monoclinic Ca2Ag3Cl8 (space group C2/m, monoclinic) by HSE06 → sizes of the largest moments within atomic spheres (Ag) 0.21 μB, sizes of the largest moments within atomic spheres (Cl) 0.14 μB
MgNiPuO6 (space group C2/c) by HSE06 → sizes of the largest moments within atomic spheres (Pu) 1.30 μB, sizes of the largest moments within atomic spheres (Ni) 0.87 μB, sizes of the largest moments within atomic spheres (O) 0.19 μB
orthorhombic Cr2F7 (space group Imma, orthorhombic) by HSE06 → sizes of the largest moments within atomic spheres (Cr) 2.42 μB
tetragonal PdCuAsO (space group P4/nmm, tetragonal) by HSE06 → sizes of the largest moments within atomic spheres (Cu) 0.70 μB
Sr2UAmO6 (space group P21/c) by HSE06 → sizes of the largest moments within atomic spheres (Am) 5.39 μB, sizes of the largest moments within atomic spheres (U) 0.90 μB
monoclinic K2Cr(CO3)(PO4) (space group P21/m, monoclinic) by HSE06 → sizes of the largest moments within atomic spheres (Cr) 2.49 μB
trigonal NaCeMgBr6 (space group P-31c, trigonal) by HSE06 → sizes of the largest moments within atomic spheres (Ce) 0.99 μB
BaCoO3 (space group Cmcm) by HSE06 → sizes of the largest moments within atomic spheres (Co) 2.07 μB, sizes of the largest moments within atomic spheres (O) 0.47 μB; vs experiment: BaCoO3 (hexagonal, chains of face-sharing CoO6 octahedra, P63/mmc): ordered moment = 0.53 μB (for Co, neutron powder diffraction)
triclinic TlMoBr6 (space group P-1, triclinic) by HSE06 → sizes of the largest moments within atomic spheres (Mo) 2.10 μB
CePm2SmN4 (space group P2/m) by HSE06 (remark: 4f moments left out) → sizes of the largest moments within atomic spheres (Ce) 0.71 μB
rhombohedral Ni2MnRhO6 (space group R3, rhombohedral) by HSE06 → sizes of the largest moments within atomic spheres (Mn) 2.82 μB, sizes of the largest moments within atomic spheres (Ni) 1.65 μB, sizes of the largest moments within atomic spheres (Rh) 0.49 μB
rhombohedral Li2MnVF6 (space group R3, rhombohedral) by HSE06 → sizes of the largest moments within atomic spheres (Mn) 4.24 μB, sizes of the largest moments within atomic spheres (V) 2.28 μB
monoclinic CsMnInCl4 (space group P21/m, monoclinic) by HSE06 → sizes of the largest moments within atomic spheres (Mn) 4.30 μB
K7(O2)6Cl (space group R-3) by HSE06 → sizes of the largest moments within atomic spheres (O) 0.32 μB
tetragonal CrO(PO4) (space group P4/n, tetragonal) by HSE06 → sizes of the largest moments within atomic spheres (Cr) 0.85 μB, sizes of the largest moments within atomic spheres (O) 0.20 μB
Ni2PdF6 (space group P42/mnm) by HSE06 → sizes of the largest moments within atomic spheres (Ni) 1.75 μB, sizes of the largest moments within atomic spheres (Pd) 1.46 μB
monoclinic Sr2BiCrO6 (space group C2/m, monoclinic) by HSE06 → sizes of the largest moments within atomic spheres (Cr) 2.46 μB
orthorhombic FeInO2Cl2 (space group Pmm2, orthorhombic) by HSE06 → sizes of the largest moments within atomic spheres (Fe) 4.00 μB
rhombohedral In2AlCrO6 (space group R3, rhombohedral) by HSE06 → sizes of the largest moments within atomic spheres (Cr) 2.46 μB
BaMoAsO6 (space group P312) by HSE06 → sizes of the largest moments within atomic spheres (Mo) 0.52 μB
tetragonal BaYCoMnO5 (space group P4mm, tetragonal) by HSE06 → sizes of the largest moments within atomic spheres (Mn) 3.48 μB, sizes of the largest moments within atomic spheres (Co) 2.41 μB
monoclinic Rb2ReO2F4 (space group C2/m, monoclinic) by HSE06 → sizes of the largest moments within atomic spheres (Re) 0.44 μB
CoAlOsO6 (space group P-31c) by HSE06 → sizes of the largest moments within atomic spheres (Co) 2.68 μB, sizes of the largest moments within atomic spheres (Os) 0.62 μB
trigonal Li2UCl6 (space group P-31m, trigonal) by HSE06 → sizes of the largest moments within atomic spheres (U) 1.88 μB